Calculated properties

hybrid DFT (HSE06) gives Cd3 S3 Te4 Zn4 [R3m, #160] a calculated band-gap energy of 0.8 eV.
hybrid DFT (HSE06) gives C2H9GeNO [Pnma, #62] a calculated band-gap energy of 4.9 eV.
DFT (r2SCAN) gives Al1 N1 [R3m, #160] a calculated band-gap energy of 4.5 eV. Experiment gives Al1 N1 (wurtzite, P63mc) a band gap of 6.2 eV (300 K, direct).
hybrid DFT (HSE06) gives zincblende MnSe a calculated band-gap energy of 3.3 eV. When MnSe (F-43m) is measured, the band gap is 3.4 eV (film).
hybrid DFT (HSE06) gives C8H7NO4S [P-1, #2] a calculated band-gap energy of 2.7 eV.
PBE0 predicts that Br3 Cl2 Ge1 I1 Rb2 [P1, #1] (Cm site ordering, fraction of unlike pairs = 40%) has a calculated band-gap energy of 2.1 eV.
DFT (r2SCAN) gives Ag3 Cu2 La2 [C2/m, #12] a calculated band-gap energy of 0.0 eV.
HSE12 predicts that α-Ti [P63/mmc] has a calculated band-gap energy of 0.0 eV. As measured, it has a band gap of 0 eV (a metal, no gap).
r²SCAN+rVV10 predicts that I2 Nb1 Se1 Te1 [P-1, #2] has a calculated band-gap energy of 1.0 eV.
hybrid DFT (HSE06) predicts that Mg2Al2Ta2O9 [P-3c1] has a calculated band-gap energy of 1.9 eV.
r²SCAN+rVV10 predicts that Br1 Cl4 Tl1 [C2/c, #15] has a calculated band-gap energy of 1.9 eV.
rev-vdW-DF2 predicts that Ag2I3Br [P-1] has a calculated band-gap energy of 0.7 eV.
hybrid DFT (HSE06) predicts that Br6 Fr2 Li1 Sb1 [Fm-3m, #225] has a calculated band-gap energy of 3.0 eV.
hybrid DFT (HSE06) predicts that O8 Ti1 W2 [C2/c, #15] has a calculated band-gap energy of 3.9 eV.
DFT (r2SCAN) predicts that PtAl3 [Cmcm] has a calculated band-gap energy of 0.0 eV.
hybrid DFT (HSE06) gives Cl1 H1 K1 Na1 O1 [Pm, #6] a calculated band-gap energy of 5.6 eV.